{"compound": "La2Rh3ZnAs4", "space_group": "P-4m2", "method": "DFT (r2SCAN)", "E_hull [meV atom⁻¹]": 73, "E_coh per atom [eV atom⁻¹]": 4.70, "electronic DOS g(EF) [per eV per atom]": 0.38, "unenhanced Sommerfeld coefficient γ [mJ/(mol K²)]": 8.9, "density [g/cc]": 8.34}
{"compound": "MnCo3", "space_group": "P63/mmc", "system": "+2% biaxial strain in the (0001) plane", "method": "PBEsol+DMFT", "linear specific heat coefficient γ [mJ/(mol K²)]": 35.844}
{"compound": "LaNiO3", "space_group": "R-3c", "system": "uniaxial strain ε = +1.2% along [1-100]", "method": "PBEsol+DMFT", "linear specific heat coefficient γ [mJ/(mol K²)]": 9.025, "expt.": "LaNiO3 (R-3c): Sommerfeld coefficient = 11.7 mJ/(mol K²) (on a single crystal)"}
{"compound": "Ni3GeS4", "space_group": "Pc", "method": "PBEsol+DMFT", "linear specific heat coefficient γ [mJ/(mol K²)]": 20.248}
{"compound": "MoW5", "space_group": "C2/m", "method": "PBEsol+DMFT", "linear specific heat coefficient γ [mJ/(mol K²)]": 6.960}
{"compound": "Nb2NiS4", "space_group": "Pnnm", "method": "DFT (r2SCAN)", "E_hull [meV atom⁻¹]": 0.0, "E_coh per atom [eV atom⁻¹]": 5.33, "electronic DOS g(EF) [per eV per atom]": 0.03, "unenhanced Sommerfeld coefficient γ [mJ/(mol K²)]": 0.56, "density [g/cc]": 5.32}
{"compound": "AgPd2S3", "space_group": "P-3m1", "method": "DFT (r2SCAN)", "molar heat capacity at constant volume at 50 K [J/(mol K)]": 40.8, "molar heat capacity at constant volume at 100 K [J/(mol K)]": 81.6, "molar heat capacity at constant volume at 200 K [J/(mol K)]": 123.0, "molar heat capacity at constant volume at 298 K [J/(mol K)]": 136.2, "molar heat capacity at constant volume at 600 K [J/(mol K)]": 146.4, "molar heat capacity at constant volume at 1000 K [J/(mol K)]": 148.2}
{"compound": "ScMnB4", "space_group": "Pbam", "method": "DFT (r2SCAN)", "E_hull [meV atom⁻¹]": 0.0, "E_coh per atom [eV atom⁻¹]": 6.05, "electronic DOS g(EF) [per eV per atom]": 0.25, "unenhanced Sommerfeld coefficient γ [mJ/(mol K²)]": 3.60, "density [g/cc]": 4.51}
{"compound": "ordered NiRh2Ga0.5Al0.5", "space_group": "P4/mmm", "method": "DFT (r2SCAN)", "E_hull [meV atom⁻¹]": 10, "E_coh per atom [eV atom⁻¹]": 5.18, "electronic DOS g(EF) [per eV per atom]": 0.84, "unenhanced Sommerfeld coefficient γ [mJ/(mol K²)]": 7.96, "density [g/cc]": 10.05}
{"compound": "SrGa2Al6", "space_group": "P4/mmm", "method": "DFT (r2SCAN)", "E_hull [meV atom⁻¹]": 73, "E_coh per atom [eV atom⁻¹]": 3.39, "electronic DOS g(EF) [per eV per atom]": 0.37, "unenhanced Sommerfeld coefficient γ [mJ/(mol K²)]": 7.74, "density [g/cc]": 3.82}
{"compound": "Ti3Te7", "space_group": "C2/m", "method": "PET-MAD, harmonic, at constant volume, on a structure that the potential relaxed and DFT didn't", "MLIP harmonic CV(298 K) [J/(mol K)]": 241}
{"compound": "Hf3Ge2", "space_group": "P4/mbm", "method": "DFT (r2SCAN)", "molar heat capacity at constant volume at 50 K [J/(mol K)]": 40.0, "molar heat capacity at constant volume at 100 K [J/(mol K)]": 85.0, "molar heat capacity at constant volume at 200 K [J/(mol K)]": 112.0, "molar heat capacity at constant volume at 298 K [J/(mol K)]": 119.0, "molar heat capacity at constant volume at 600 K [J/(mol K)]": 123.0, "molar heat capacity at constant volume at 1000 K [J/(mol K)]": 124.0}
{"compound": "LaCo4Zn", "space_group": "P-6m2", "method": "DFT (r2SCAN)", "E_hull [meV atom⁻¹]": 132, "E_coh per atom [eV atom⁻¹]": 4.04, "electronic DOS g(EF) [per eV per atom]": 0.84, "unenhanced Sommerfeld coefficient γ [mJ/(mol K²)]": 11.88, "density [g/cc]": 8.16}
{"compound": "HfVO4", "space_group": "P2/c", "method": "r²SCAN+U", "molar heat capacity at constant volume at 50 K [J/(mol K)]": 12.0, "molar heat capacity at constant volume at 100 K [J/(mol K)]": 37.8, "molar heat capacity at constant volume at 200 K [J/(mol K)]": 83.4, "molar heat capacity at constant volume at 298 K [J/(mol K)]": 109.2, "molar heat capacity at constant volume at 600 K [J/(mol K)]": 136.8, "molar heat capacity at constant volume at 1000 K [J/(mol K)]": 144.6}
{"compound": "Co6Ga5Ge", "space_group": "Cmmm", "method": "PBEsol+DMFT", "linear specific heat coefficient γ [mJ/(mol K²)]": 53.20}
{"compound": "CrW3Si8", "space_group": "C222", "method": "PBEsol+DMFT", "linear specific heat coefficient γ [mJ/(mol K²)]": 6.96}
{"compound": "Fe2Co2Al3Si", "space_group": "P4/mmm", "system": "uniaxial strain ε = +2% along [001]", "method": "PBEsol+DMFT", "linear specific heat coefficient γ [mJ/(mol K²)]": 30.336}
{"compound": "zinc-blende CdSe", "space_group": "F-43m", "method": "r²SCAN+rVV10", "50 K vibrational entropy [J/(mol K)]": 17.4, "100 K vibrational entropy [J/(mol K)]": 38.0, "200 K vibrational entropy [J/(mol K)]": 67.4, "298 K vibrational entropy [J/(mol K)]": 86.2, "600 K vibrational entropy [J/(mol K)]": 120.4, "1000 K vibrational entropy [J/(mol K)]": 145.8, "expt.": "CdSe (hexagonal, P63mc): standard entropy = 83.3 J/(mol K) (298 K)"}
{"compound": "Ag2Al", "space_group": "Cm", "method": "DFT (r2SCAN)", "E_hull [meV atom⁻¹]": 13, "E_coh per atom [eV atom⁻¹]": 3.15, "electronic DOS g(EF) [per eV per atom]": 0.25, "unenhanced Sommerfeld coefficient γ [mJ/(mol K²)]": 1.77, "density [g/cc]": 8.10, "expt.": "Ag2Al (Mg type (hP2), P63/mmc): density = 8.12 g/cm³"}
{"compound": "Pt2CuIn4", "space_group": "R-3m", "method": "DFT (r2SCAN)", "E_hull [meV atom⁻¹]": 108, "E_coh per atom [eV atom⁻¹]": 3.96, "electronic DOS g(EF) [per eV per atom]": 0.41, "unenhanced Sommerfeld coefficient γ [mJ/(mol K²)]": 6.72, "density [g/cc]": 10.41, "formation energy E_f calculated with spin–orbit coupling (SOC) [eV atom⁻¹]": -0.398}
{"compound": "Cu5Au6Al", "space_group": "P2/m", "method": "DFT (r2SCAN)", "E_hull [meV atom⁻¹]": 0.0, "E_coh per atom [eV atom⁻¹]": 3.76, "electronic DOS g(EF) [per eV per atom]": 0.28, "unenhanced Sommerfeld coefficient γ [mJ/(mol K²)]": 7.9, "density [g/cc]": 14.35, "formation energy E_f calculated with spin–orbit coupling (SOC) [eV atom⁻¹]": -0.141}
{"compound": "Y4GeSb2Te", "space_group": "P2/m", "method": "r²SCAN+rVV10", "E_hull [meV atom⁻¹]": 33, "E_coh per atom [eV atom⁻¹]": 5.08, "electronic DOS g(EF) [per eV per atom]": 0.15, "unenhanced Sommerfeld coefficient γ [mJ/(mol K²)]": 2.80, "density [g/cc]": 5.84, "formation energy E_f calculated with spin–orbit coupling (SOC) [eV atom⁻¹]": -1.384}
{"compound": "V7Fe6B8", "space_group": "P6/m", "method": "DFT (r2SCAN)", "E_hull [meV atom⁻¹]": 101, "E_coh per atom [eV atom⁻¹]": 5.79, "electronic DOS g(EF) [per eV per atom]": 0.42, "unenhanced Sommerfeld coefficient γ [mJ/(mol K²)]": 20.8, "density [g/cc]": 6.65}
{"compound": "Ba3CaPdO6", "space_group": "R-3c", "method": "DFT (r2SCAN)", "molar heat capacity at constant volume at 50 K [J/(mol K)]": 50, "molar heat capacity at constant volume at 100 K [J/(mol K)]": 114, "molar heat capacity at constant volume at 200 K [J/(mol K)]": 197, "molar heat capacity at constant volume at 298 K [J/(mol K)]": 232, "molar heat capacity at constant volume at 600 K [J/(mol K)]": 263, "molar heat capacity at constant volume at 1000 K [J/(mol K)]": 270}
{"compound": "Ag6Zn2Si", "space_group": "Imm2", "method": "r²SCAN, quasi-harmonic to first order, at constant pressure, with the electrons' part, if any", "constant-pressure heat capacity Cp at 300 K computed with the r2SCAN functional [J/(mol K)]": 229.5}
{"compound": "Pt3Cu4", "space_group": "R3", "method": "DFT (r2SCAN)", "E_hull [meV atom⁻¹]": 56, "E_coh per atom [eV atom⁻¹]": 4.78, "electronic DOS g(EF) [per eV per atom]": 0.53, "unenhanced Sommerfeld coefficient γ [mJ/(mol K²)]": 8.75, "density [g/cc]": 14.94, "formation energy E_f calculated with spin–orbit coupling (SOC) [eV atom⁻¹]": -0.113}
{"compound": "beryllium molybdate (BeMoO4)", "space_group": "P3_121", "method": "r²SCAN, quasi-harmonic to first order, at constant pressure, with the electrons' part, if any", "constant-pressure heat capacity Cp at 300 K computed with the r2SCAN functional [J/(mol K)]": 100.2}
{"compound": "Zr5Ga2Se2", "space_group": "Cmce", "method": "DFT (r2SCAN)", "E_hull [meV atom⁻¹]": 7, "E_coh per atom [eV atom⁻¹]": 5.38, "electronic DOS g(EF) [per eV per atom]": 0.35, "unenhanced Sommerfeld coefficient γ [mJ/(mol K²)]": 7.47, "density [g/cc]": 7.07}
{"compound": "VCo", "space_group": "Pm-3m", "method": "PBEsol+DMFT", "linear specific heat coefficient γ [mJ/(mol K²)]": 28.80}
{"compound": "Nb2Co21B6", "space_group": "Fm-3m", "method": "DFT (r2SCAN)", "E_hull [meV atom⁻¹]": 22, "E_coh per atom [eV atom⁻¹]": 5.34, "electronic DOS g(EF) [per eV per atom]": 0.71, "unenhanced Sommerfeld coefficient γ [mJ/(mol K²)]": 48.7, "density [g/cc]": 8.65}
{"compound": "TaRhAuZn", "space_group": "I-4m2", "method": "PBEsol+DMFT", "linear specific heat coefficient γ [mJ/(mol K²)]": 11.060}
{"compound": "WTi3N4", "space_group": "Pmm2", "method": "PBEsol+DMFT", "linear specific heat coefficient γ [mJ/(mol K²)]": 21.352}